DFT results

formula  symmetry  system  theory  remark  result  lab value
ZnO  -  (10-10) in-plane biaxial strain of +2.4%  GGA-PBEsol  without LO-TO splitting  ω_max(Γ) 516 cm⁻¹  ZnO (P63mc): highest zone-centre phonon = 552 cm⁻¹ (the silent B1 mode, at 10 K, by inelastic neutron scattering, on a single crystal)
ZnSe  -  V_Zn  r2SCAN with HSE06 band edges  -  (−/2−) double acceptor level above the valence band 0.98 eV; (−/2−) double acceptor level below the conduction band 1.44 eV  -
Ba4In2F  I4/mmm, tetragonal  -  r²SCAN  -  computed energy band gap 0.00 eV  -
VFe4Ni15  P4/mmm, tetragonal  -  r²SCAN  -  average QTAIM charge of V 1.16 e; average QTAIM charge of Fe 0.53 e; average QTAIM charge of Ni -0.22 e  -
Cs3K2AuSb2  R-3m, rhombohedral  -  r2SCAN+rVV10 shifted to the HSE06 gap  -  RI at 589 nm (polarization ⊥ c) 2.93; RI at 589 nm (along c) 3.92  -
Na2UO2(P2O7)  Pna21, orthorhombic  O_i  r2SCAN with HSE06 band edges  -  emission FWHM at room temperature for hole capture in charge state -2 0.64 eV  -
MgTe  R-3m, rhombohedral  -  HSE  -  high-frequency relative permittivity 4.99; refraction index 2.23; linear birefringence 0.106; R (below Eg) 0.145; electronic polarizability 9.01 Å³ per formula unit  -
SrGeOSe2  P212121, orthorhombic  electrons  r2SCAN + SOC  -  thermoelectric power (TEP) at room temperature with doping of 1e+18 per cubic centimetre -367 uV/K; thermoelectric power (TEP) at room temperature with doping of 1e+19 per cubic centimetre -181 uV/K; thermoelectric power (TEP) at room temperature with doping of 1e+20 per cubic centimetre -55 uV/K; thermoelectric power (TEP) at room temperature with doping of 1e+21 per cubic centimetre -53 uV/K  -